Formula  Symmetry  experiment  Method  Result
ordered K2Se0.5S0.5  R-3m  -  r2SCAN+rVV10  electron density of states mass 0.35 m_e; effective density of conduction states at 300 K 5.3e+18 per cm³; distance to the next conduction band 2.01 eV; hole mass 13 m_e; hole density of states mass 21 m_e; effective density of valence states at 300 K 2.4e+21 per cm³
C19H18OS  P-1  -  r2SCAN+rVV10  electron density of states mass 6.5 m_e; effective density of conduction states at 300 K 4.2e+20 per cm³; distance to the next conduction band 0.01 eV; hole mass 3.9 m_e; hole density of states mass 4.8 m_e; effective density of valence states at 300 K 2.6e+20 per cm³
TiWO4  Cmmm  -  r2SCAN+U  electron density of states mass 1.6 m_e; effective density of conduction states at 300 K 5.3e+19 per cm³; distance to the next conduction band of its spin 0.00 eV; hole mass 1.2 m_e; hole density of states mass 1.9 m_e; effective density of valence states at 300 K 6.7e+19 per cm³
C12H11ClN4O  P-1  -  r2SCAN+rVV10  electron density of states mass 8.6 m_e; effective density of conduction states at 300 K 6.3e+20 per cm³; distance to the next conduction band 0.24 eV; hole mass 9.5 m_e; hole density of states mass 6.8 m_e; effective density of valence states at 300 K 4.4e+20 per cm³
C6H12F6O8S4Sr  C2/c  -  r2SCAN+rVV10  electron density of states mass 9.3 m_e; effective density of conduction states at 300 K 7.2e+20 per cm³; distance to the next conduction band 0.00 eV; hole mass 38 m_e; hole density of states mass 14 m_e; effective density of valence states at 300 K 1.4e+21 per cm³
Pb9(ClO4)2F16  R-3  -  r2SCAN+rVV10  electron density of states mass 5.1 m_e; effective density of conduction states at 300 K 2.9e+20 per cm³; distance to the next conduction band 0.15 eV; hole mass 24 m_e; hole density of states mass 10 m_e; effective density of valence states at 300 K 8.3e+20 per cm³
Li6TeO6  R-3  -  r²SCAN  electron density of states mass 0.60 m_e; effective density of conduction states at 300 K 1.2e+19 per cm³; distance to the next conduction band 2.75 eV; hole mass 5.4 m_e; hole density of states mass 20 m_e; effective density of valence states at 300 K 2.2e+21 per cm³
Mg3ReH7  P63/mmc  -  r²SCAN  electron density of states mass 3.2 m_e; effective density of conduction states at 300 K 1.4e+20 per cm³; distance to the next conduction band 0.17 eV; hole mass 3.4 m_e; hole density of states mass 7.9 m_e; effective density of valence states at 300 K 5.6e+20 per cm³
CdMnSe2  P3m1  -  r2SCAN+rVV10  electron density of states mass 0.20 m_e; effective density of conduction states at 300 K 2.2e+18 per cm³; distance to the next conduction band of its spin 0.72 eV; hole mass 1.8 m_e; hole density of states mass 2.5 m_e; effective density of valence states at 300 K 9.6e+19 per cm³
Ba4BiInO8  Cmmm  -  r²SCAN  electron density of states mass 0.59 m_e; effective density of conduction states at 300 K 1.1e+19 per cm³; distance to the next conduction band 2.40 eV; hole mass 2.3 m_e; hole density of states mass 3.7 m_e; effective density of valence states at 300 K 1.8e+20 per cm³
δ-GaSe  P63mc  GaSe (P63mc): hole mass = 2.16 m_e (film, 1 layer, in the basal plane, room-temperature ARPES)  r2SCAN+rVV10  electron density of states mass 0.40 m_e; effective density of conduction states at 300 K 6.4e+18 per cm³; distance to the next conduction band 0.01 eV; hole mass 0.38 m_e; hole density of states mass 0.74 m_e; effective density of valence states at 300 K 1.6e+19 per cm³
YCuS2  R-3m  -  r2SCAN+rVV10  electron density of states mass 3.3 m_e; effective density of conduction states at 300 K 1.5e+20 per cm³; distance to the next conduction band 1.64 eV; hole mass 0.74 m_e; hole density of states mass 1.2 m_e; effective density of valence states at 300 K 3.3e+19 per cm³
Sn2(SO4)F2·H2O  P21/c  -  r2SCAN+rVV10  electron density of states mass 2.0 m_e; effective density of conduction states at 300 K 7.1e+19 per cm³; distance to the next conduction band 0.00 eV; hole mass 3.6 m_e; hole density of states mass 3.8 m_e; effective density of valence states at 300 K 1.8e+20 per cm³
RbAlUS4  P-1  -  r2SCAN+rVV10  electron density of states mass 2.6 m_e; effective density of conduction states at 300 K 1e+20 per cm³; distance to the next conduction band of its spin 0.18 eV; distance to the conduction bottom of the other spin 1.01 eV; hole mass 30 m_e; hole density of states mass 11 m_e
RbFeCl3  C2/c  -  r2SCAN+U  electron density of states mass 15 m_e; effective density of conduction states at 300 K 1.5e+21 per cm³; distance to the next conduction band of its spin 0.13 eV; hole density of states mass 18 m_e; effective density of valence states at 300 K 1.9e+21 per cm³; distance to the next valence band of its spin 0.41 eV
BaYAuSe3  P21/m  -  r2SCAN+rVV10  electron density of states mass 0.61 m_e; effective density of conduction states at 300 K 1.2e+19 per cm³; distance to the next conduction band 0.31 eV; hole mass 0.75 m_e; hole density of states mass 1.2 m_e; effective density of valence states at 300 K 3.5e+19 per cm³
Rb3Ti2Br9  Cmc21  -  r2SCAN+U+rVV10  electron density of states mass 3.7 m_e; effective density of conduction states at 300 K 1.8e+20 per cm³; distance to the next conduction band of its spin 0.00 eV; distance to the conduction bottom of the other spin 0.51 eV; hole mass 7.5 m_e; hole density of states mass 5.7 m_e
Rb2NaCrOF5  Fmm2  -  r2SCAN+U  electron density of states mass 4.7 m_e; effective density of conduction states at 300 K 2.6e+20 per cm³; distance to the next conduction band of its spin 1.72 eV; distance to the conduction bottom of the other spin 1.75 eV; hole mass 10 m_e; hole density of states mass 6.5 m_e
Na3TmI6  C2  -  r2SCAN+rVV10  electron density of states mass 2.4 m_e; effective density of conduction states at 300 K 9.6e+19 per cm³; distance to the next conduction band 0.09 eV; hole mass 1.7 m_e; hole density of states mass 2.8 m_e; effective density of valence states at 300 K 1.2e+20 per cm³
K2MgNp2Se6  C2/m  -  r2SCAN+rVV10  electron density of states mass 24 m_e; effective density of conduction states at 300 K 3e+21 per cm³; distance to the next conduction band of its spin 0.00 eV; hole mass 4.0 m_e; hole density of states mass 8.1 m_e; effective density of valence states at 300 K 5.8e+20 per cm³
K2TbDyTe4  P2/m  -  r2SCAN+rVV10  electron density of states mass 1.2 m_e; effective density of conduction states at 300 K 3.5e+19 per cm³; distance to the next conduction band 0.00 eV; hole mass 0.51 m_e; hole density of states mass 0.99 m_e; effective density of valence states at 300 K 2.5e+19 per cm³
C16H16BrNO  P21  -  r2SCAN+rVV10  electron density of states mass 6.6 m_e; effective density of conduction states at 300 K 4.2e+20 per cm³; distance to the next conduction band 0.00 eV; hole mass 4.3 m_e; hole density of states mass 6.0 m_e; effective density of valence states at 300 K 3.7e+20 per cm³
C36H29N3O8  P1  -  r2SCAN+rVV10  electron density of states mass 2.7 m_e; effective density of conduction states at 300 K 1.1e+20 per cm³; distance to the next conduction band 1.73 eV; hole density of states mass 17 m_e; effective density of valence states at 300 K 1.7e+21 per cm³; distance to the next valence band 0.17 eV
KTcH2F8  P-1  -  r2SCAN+rVV10  electron density of states mass 20 m_e; effective density of conduction states at 300 K 2.3e+21 per cm³; distance to the next conduction band of its spin 3.66 eV; distance to the conduction bottom of the other spin 0.86 eV; hole density of states mass 24 m_e; effective density of valence states at 300 K 2.9e+21 per cm³